| formula | symmetry | system | theory | remark | result | measured |
|---|---|---|---|---|---|---|
| Rb2BeTiSe4 | Fddd | - | r2SCAN+rVV10 | - | electron band mass 1.70 m0 | - |
| monoclinic KNiGa2(PO4)3·2H2O | C2/c | - | r2SCAN+U | - | ω$_{max}$ 3584 cm^-1; maximum longitudinal phonon frequency at the Gamma point 3584 cm^-1; average phonon wavenumber 667 cm^-1; Debye temperature θ$_D$ from the average phonon frequency 1280 K; maximum phonon gap width Δω$_{max}$ 1753 cm^-1; energy of zero-point lattice vibrations 124.1 meV/atom | - |
| caesium tetrathiomolybdate | Pnma, No. 62 | - | r2SCAN+rVV10 | - | bulk elastic modulus 17 GPa | - |
| BaRu$_2$SiP | I4mm, No. 107 | - | PBEsol+DMFT | - | largest local d moment surviving at long times in the paramagnet 0.066 μ_B; maximum short-time (τ = 0) d-shell moment 1.416 μ_B; quasiparticle mass enhancement 1/Z 1.093 | - |
| WRu$_3$ | P6$_3$/mmc, No. 194 | - | HISS+SOC | - | calculated E$_g$ 0.00 eV | - |
| KLiThS$_3$ | Cmcm, No. 63 | - | r2SCAN+rVV10 | - | mean atomic volume 25.2 Å^3/atom | - |
| KBe2AlF8 | R-3m | - | r²SCAN | - | closest Be–F contact distance 1.48 Å; closest Al–F contact distance 1.79 Å; closest K–F contact distance 2.97 Å | - |
| anatase TiO2 | I41/amd | - | DD-RSH-CAM | - | calculated E$_g$ 4.57 eV | band gap = 3.4 eV |
| C$_{30}$H$_{10}$Eu$_4$O$_{26}$ | P$\bar{1}$, No. 2 | - | r2SCAN+rVV10 | - | calculated E$_g$ 0.21 eV | - |
| LaAg$_5$Se$_4$ | Immm, No. 71 | - | r²SCAN | - | imaginary part of the interband dielectric function at 3 eV 6.9; imaginary part of the interband dielectric function at 5 eV 6.9 | - |
| BaMgAl$_3$ | I$\bar{4}$m2, No. 119 | - | SevenNet-l3i5 (machine-learned potential) | - | C$_{44}$ 18.95 GPa; polycrystalline Poisson's ratio ν (Hill average) 0.322; polycrystalline longitudinal sound velocity 4.465 km/s; polycrystalline transverse sound velocity 2.289 km/s; elastic Debye temperature θ$_D$ 260.6 K | - |
| Sb (0001)–BiOI monolayer interface | - | - | r2SCAN+rVV10 with HSE06 band edges | this method failed a lab check: a barrier's change between two contacts, against spectra | p-type barrier height 2.31 eV | - |
| NbMo$_5$PtAl | Pmm2, No. 25 | - | HSE12s+SOC | - | DOS within ~0.2 eV of E$_F$ 0.754 states/eV per atom | - |
| FeRh2Pt9 | P4/mmm | - | r²SCAN | - | magnitude of m$_s$(Fe) with SOC 3.55 μ_B; magnitude of m$_s$(Rh) with SOC 0.10 μ_B | - |
| K2NiF4-type Ba$_2$ZrO$_4$ | - | - | r²SCAN | - | CBM shift per unit temperature at 300 K excluding lattice expansion -0.05 meV/K; CBM ZPR (fixed lattice) -146 meV; conduction band edge shift at 300 K (fixed lattice) -151 meV | - |
| CaMgTe$_2$ | Cmcm, No. 63 | - | HSE | - | calculated lowest direct bandgap 2.417 eV | - |
| Ag2CdZn3Ga2S8 | P1 | -3% uniaxial strain along [010] | HSEsol | - | calculated E$_g$ 2.51 eV | - |
| Ca$_2$Rh$_5$InAs$_2$ | P4/mbm, No. 127 | - | r²SCAN | - | formation energy per atom -0.71 eV/atom | - |
| Ca$_3$NiTiO$_6$ | R$\bar{3}$c, No. 167 | - | r2SCAN+U | - | ΔE$_{hull}$ 68 meV/atom; theoretical density 4.08 g/cm3 | - |
| La4Sb2Te | I-42d | (001) surface | RPBE | - | RPBE-calculated nitrogen adsorption energy ΔE_N* -2.32 eV | - |
| calcium magnesium nitride | P$\bar{3}$m1, No. 164 | temperature: 300 K | r²SCAN | - | phonon thermal conductivity 15 W m⁻¹ K⁻¹; lattice contribution to thermal conductivity in the isotopically pure limit 16 W m⁻¹ K⁻¹; κ$_L$ at 100 nm grain size 10 W m⁻¹ K⁻¹; phonon thermal diffusivity D$_{ph}$ 6.1 mm²/s; C$_V$ 2.48 MJ/(m³ K); anharmonic phonon linewidth as a percentage of phonon frequency (weighted by heat capacity) 1.6 | - |
| SmNiGe | Pnma, No. 62 | - | r²SCAN | - | imaginary part of the interband dielectric function at 0.5 eV 33; imaginary part of the interband dielectric function at 0.75 eV 20; imaginary part of the interband dielectric function at 1 eV 17; imaginary part of the interband dielectric function at 1.25 eV 22; imaginary part of the interband dielectric function at 1.5 eV 17; imaginary part of the interband dielectric function at 2 eV 14 | - |
| Cs$_2$K$_2$Mg$_4$SbAs$_3$ | I4mm, No. 107 | -1.5% equibiaxial strain in (001) | GGA-PBEsol | - | softest optical mode frequency at q = 0 (negative if unstable) 51.41 cm^-1 | - |
| LaPtPd2Ga2 | Cmmm | -2.4% biaxial strain in the (010) plane | r²SCAN | - | d$_{max}$ from Ga to its first coordination shell 2.569 Å; ε$_⊥$ (normal to the (010) plane) 2.094 % | - |